DFT results

Hf1 Ir2 Ti1 Y1 in F222 | PBEsol+DMFT | electronic heat capacity coefficient γ 11.485 mJ/(mol K²)
Sr2CoPdN in P4/mmm | DFT-r2SCAN | energy above hull 39 meV/atom | cohesive energy 4.00 eV/atom | states at Fermi level 0.16 per eV per atom | unenhanced Sommerfeld coefficient 1.85 mJ/(mol K²) | density 5.75 g/cm³
double perovskite barium nickel tungstate (Ba2NiWO6) | r2SCAN+U | isochoric heat capacity (50 K) 39 J/(mol K) | isochoric heat capacity (100 K) 97 J/(mol K) | isochoric heat capacity (200 K) 167 J/(mol K) | isochoric heat capacity (298 K) 201 J/(mol K) | isochoric heat capacity (600 K) 235 J/(mol K) | isochoric heat capacity (1000 K) 244 J/(mol K)
Al3 Cu1 Sc2 in R-3m | DFT-r2SCAN | vibrational entropy (50 K) 7.2 J/(mol K) | vibrational entropy (100 K) 39.0 J/(mol K) | vibrational entropy (200 K) 107.4 J/(mol K) | vibrational entropy (298 K) 159.0 J/(mol K) | vibrational entropy (600 K) 258.0 J/(mol K) | vibrational entropy (1000 K) 333.0 J/(mol K)
O1 Pt2 S1 in Fmmm | DFT-PBEsol | mean linear thermal expansion coefficient at 300 K 4.626 10⁻⁶/K | mean Grüneisen parameter at 300 K 0.892 | heat capacity at constant pressure at 300 K 83.92 J/(mol K) | entropy at 298.15 K 105.80 J/(mol K)
Mo1 Nb1 Ta1 W1 in I4/mmm | PBEsol+DMFT | electronic heat capacity coefficient γ 5.808 mJ/(mol K²)
Pt3 Rh2 Ta1 in Fddd | DFT-r2SCAN | energy above hull 67 meV/atom | cohesive energy 6.46 eV/atom | states at Fermi level 0.84 per eV per atom | unenhanced Sommerfeld coefficient 11.94 mJ/(mol K²) | density 17.92 g/cm³ | formation energy with spin-orbit coupling -0.477 eV/atom
MoMnAs in P-43m | PBEsol+DMFT | electronic heat capacity coefficient γ 2.298 mJ/(mol K²)
Co1 Ga1 Ru1 V1 in F-43m | PBEsol+DMFT | electronic heat capacity coefficient γ 28.828 mJ/(mol K²)
Ca2STe in R-3m | PET-OMAD-S (machine-learned potential) | lowest optical phonon at the zone centre (negative if imaginary) 128.1 cm⁻¹ | mean linear thermal expansion coefficient at 300 K 15.25 10⁻⁶/K | thermal expansion coefficient across the c axis at 300 K 14.78 10⁻⁶/K | thermal expansion coefficient along the c axis at 300 K 16.20 10⁻⁶/K | mean Grüneisen parameter at 300 K 1.503 | heat capacity at constant pressure at 300 K 96.64 J/(mol K)
NbV2O6 in P1 | r2SCAN+U | isochoric heat capacity (50 K) 14.4 J/(mol K) | isochoric heat capacity (100 K) 54.9 J/(mol K) | isochoric heat capacity (200 K) 125.1 J/(mol K) | isochoric heat capacity (298 K) 164.7 J/(mol K) | isochoric heat capacity (600 K) 205.2 J/(mol K) | isochoric heat capacity (1000 K) 216.9 J/(mol K)
2H-niobium ditelluride (NbTe2) | PBEsol+DMFT | electronic heat capacity coefficient γ 7.686 mJ/(mol K²) [measured: NbTe2 (C2/m): Sommerfeld coefficient 3 mJ/(mol K²)]
C4 Pd1 Sc3 in Immm | DFT-r2SCAN | energy above hull 75 meV/atom | cohesive energy 6.33 eV/atom | states at Fermi level 0.25 per eV per atom | unenhanced Sommerfeld coefficient 4.80 mJ/(mol K²) | density 5.11 g/cm³
Mn1 N3 Sr3 in P6<sub>3</sub>/m, (0001) facet, slab thickness = 5.2 Å | PBEsol+DMFT | electronic heat capacity coefficient γ 42.903 mJ/(mol K²)
Ni9PtGe2 in P4/mmm | DFT-r2SCAN | energy above hull 43 meV/atom | cohesive energy 4.76 eV/atom | states at Fermi level 1.13 per eV per atom | unenhanced Sommerfeld coefficient 31.9 mJ/(mol K²) | density 10.6 g/cm³ | formation energy with spin-orbit coupling -0.151 eV/atom
Cu3 Ni6 Sb1 Sn2 in P-3m1, (10-10) facet, slab thickness = 3.6 Å | PBEsol+DMFT | electronic heat capacity coefficient γ 22.14 mJ/(mol K²)
Co2 In1 Mg1 in Fm-3m | PBEsol+DMFT | electronic heat capacity coefficient γ 8.660 mJ/(mol K²)
Sr3Ni2O5 in Immm | r2SCAN+U | vibrational entropy (50 K) 11 J/(mol K) | vibrational entropy (100 K) 54 J/(mol K) | vibrational entropy (200 K) 150 J/(mol K) | vibrational entropy (298 K) 227 J/(mol K) | vibrational entropy (600 K) 385 J/(mol K) | vibrational entropy (1000 K) 509 J/(mol K)
Ag6 Ca1 In6 in Immm | DFT-r2SCAN | energy above hull 0.0 meV/atom | cohesive energy 2.78 eV/atom | states at Fermi level 0.33 per eV per atom | unenhanced Sommerfeld coefficient 10.3 mJ/(mol K²) | density 8.34 g/cm³
Pd2 Si1 Tb1 in Pnma | DFT-r2SCAN | energy above hull 0.0 meV/atom | states at Fermi level 0.35 per eV per atom | unenhanced Sommerfeld coefficient 3.32 mJ/(mol K²) | density 9.46 g/cm³
Zr3NiO in Cmcm | PBEsol+DMFT | electronic heat capacity coefficient γ 8.710 mJ/(mol K²)
Pt1 S1 Sb1 in P2<sub>1</sub>3 | DFT-r2SCAN | energy above hull 29 meV/atom | cohesive energy 4.19 eV/atom | states at Fermi level 0.42 per eV per atom | unenhanced Sommerfeld coefficient 2.97 mJ/(mol K²) | density 9.52 g/cm³ | formation energy with spin-orbit coupling -0.436 eV/atom [measured: Sommerfeld coefficient 4.23 mJ/(mol K²) (from 2 to 4.5 K, from the heat capacity, on a polycrystal)]
ordered ScHf<sub>0.5</sub>Zr<sub>0.5</sub> in R3m | DFT-r2SCAN | energy above hull 69 meV/atom | cohesive energy 4.97 eV/atom | states at Fermi level 1.15 per eV per atom | unenhanced Sommerfeld coefficient 5.42 mJ/(mol K²) | density 6.35 g/cm³ | formation energy with spin-orbit coupling 0.053 eV/atom
SrFeAl2 in Cmcm | PBEsol+DMFT (remark: not the ground state) | electronic heat capacity coefficient γ 31.704 mJ/(mol K²)